Tables give the electron affinity of iridium as 1.56 eV. The element platinum has an electron affinity of 2.13 eV. What is the electron affinity of gold? It is 2.31 eV. The electron affinity of mercury is not positive, as its atom forms no stable anion. What is the electron affinity of thallium? It is 0.32 eV. What is the electron affinity of lead? It is 0.36 eV. The electron affinity of bismuth is 0.94 eV. Astatine's electron affinity is 2.42 eV. What is the electron affinity of radon? It is zero or negative, since the atom doesn't bind an extra electron. The electron affinity of the thorium atom is 0.61 eV.